Formula  Symmetry  Case  observed  Method  Computed E$_{gap}$ [eV]
cubic rubidium hexaiodotellurate(IV)  -  based on the r²SCAN-rVV10 crystal structure  Rb2TeI6 (P4/mnc): optical gap 1.43 eV (optical)  DD-r2SCANH with spin-orbit coupling  1.94
cubic La$_3$In$_2$Ga$_3$O$_{12}$  Ia$\bar{3}$d  -  -  DFT-HSE06  4.55
tetragonal AgSe  I4/m  -  -  N12  0.00
rhombohedral chromic fluoride  R$\bar{3}$c  -  -  DFT-r2SCAN  2.36
orthorhombic potassium ferrate(V)  Pnma  -  -  DFT-HSE06  2.05
rhombohedral AcScGa$_2$O$_6$  R$\bar{3}$  -  -  DFT-r2SCAN  3.86
orthorhombic MnFeF$_4$  Pnc2  -  -  r2SCAN+U  2.77
orthorhombic MgZr$_2$O$_5$  Cmcm  -  -  DD-RSH-CAM+SOC  7.81
monoclinic ZnBi$_2$O$_4$ (010)  C2/m  8.5 Å slab  -  BEEF-vdW  2.17
triclinic (SCl$_3$)(ICl$_4$)  P1  -  -  HSE06+D3  2.97
tetragonal PdPt$_7$Si$_4$  I$\bar{4}$2m  -  -  mBEEF  0.00
Tl3OsCl7  Cm  -  -  DFT-HSE06  1.27
hexagonal manganese diboride  P6/mmm  -  band gap 0 eV (a metal, no gap)  DFT-HSE06  0.00
Sr3Ca2Sb3  P63/mcm  -  -  DFT-HSE06  0.09
tetragonal PdCu$_4$Zn$_5$ (110)  P4/mmm  4.2 Å slab  -  DFT-HSE06  0.00
orthorhombic Mg$_2$WO$_5$  Cmcm  -  -  DFT-PBEsol  2.47